Simulation summary

r²SCAN+rVV10 with HSE06 band edges predicts that Zn on Te's site in MgZnTe2 (P-4m2) (in the growth that favours it most) has a defect formation energy of the +2 charge state for EF at the valence band edge of 0.80 eV, a defect formation energy of the +1 charge state for EF at the valence band edge of 1.71 eV, a defect formation energy of the 0 charge state for EF at the valence band edge of 2.94 eV, a defect formation energy of the -1 charge state for EF at the valence band edge of 4.73 eV and a defect formation energy of the -2 charge state for EF at the valence band edge of 7.11 eV.
r²SCAN predicts that C14 Mn2Ta has a formation energy from the elements of -0.1 eV atom⁻¹. As measured, Mn2Ta (P63/mmc) has a formation enthalpy of -43.51 kJ/mol (C14 Laves, MgZn2-type, high-temperature direct synthesis calorimetry).
r²SCAN predicts that monoclinic IrSi2Zr2 (C2/m, #12) has a CIE L* of 75, a CIE 1976 a* coordinate of 2, a colour coordinate b* of 1 and a C* (CIELAB color) of 2.
r²SCAN predicts that a neutral Si vacancy defect in chalcopyrite-type P2SiZn (Si-rich) (remark: ends as P on Si's site beside a vacancy of P) has a formation energy E_f of 3.3 eV.